| Compound | Symmetry | System | Theory | Calculated band gap [eV] | measured |
|---|---|---|---|---|---|
| Nb4VCrMn6 | I4/mmm | - | AM05 | 0.00 | - |
| Ca2TeCl2 | P-3m1 | - | HSE06 | 3.61 | - |
| Cd2TeSe | Pmc21 | - | HSE12 | 1.70 | - |
| Mg4BeSi10O25 | P2/c | - | DD-r²SCANH | 9.72 | - |
| Fe4Pd2Pt3 | Fmm2 | - | HSE06 | 0.00 | - |
| TaPt3Se8 | C2/m | - | rVV10 | 0.00 | - |
| K2Nb3SbO11 | C2/c | - | r2SCAN | 3.10 | - |
| W2Fe3Ir4 | C2/m | - | r2SCAN | 0.00 | - |
| In2AlGaSe4 | P1 | - | HSE06 | 1.20 | - |
| La5Fe2 | C2/c | - | r2SCAN | 0.00 | - |
| Cd5ZnSe6 | P3m1 | - | HSE06 | 1.54 | - |
| MnP-type nickel germanide | - | -1% uniaxial strain along [001] | LDA | 0.00 | - |
| cesium magnesium iodide (CsMgI3) | P63/mmc | - | r2SCAN | 3.74 | band gap 4.8 eV (CsNiCl3 type, approximate value) |
| Na2S | Pnma | - | HSE06 | 3.23 | - |
| SiSn | F-43m | -0.75% biaxial strain in the (111) plane | LDA | 0.34 | - |
| RbGdS2 | R-3m | - | HSE06 | 3.22 | RbGdS2 (R-3m): band gap 3.86 eV (doped, band edge in photoluminescence excitation) |